Values from experiment

Researchers measured AgInTe2 (chalcopyrite, I-42d, 16 atoms per cell, powder X-ray diffraction) and found that its volume of the unit cell is 528 Å³.

When SrFBiS2 (tetragonal LaOBiS2-type, P4/nmm, 10 atoms per cell, powder, 300 K, synchrotron X-ray PDF refinement) is measured, the volume of the unit cell is 230 Å³.

Researchers measured SnP (NaCl type, Fm-3m, 8 atoms per cell, high-pressure phase quenched to ambient, powder X-ray diffraction) and found that its volume of the unit cell is 170 Å³.

When H5C6N4Cl (P21/c, Z = 4, 100 K, diffraction) is measured, the volume of the unit cell is 689 Å³.

Researchers measured Nd2MgCu2 (P4/mbm, 10 atoms per cell, diffraction) and found that its volume of the unit cell is 233 Å³.

Researchers measured UBi (NaCl type, Fm-3m, 8 atoms per cell) and found that its volume of the unit cell is 258 Å³.

When ZnPH4C2N3O4 (Pca21, Z = 4, 296 K, diffraction) is measured, the volume of the unit cell is 646 Å³.

Researchers measured CH3N4ClO4 (P21/c, 52 atoms per cell, 200 K, diffraction) and found that its volume of the unit cell is 560 Å³.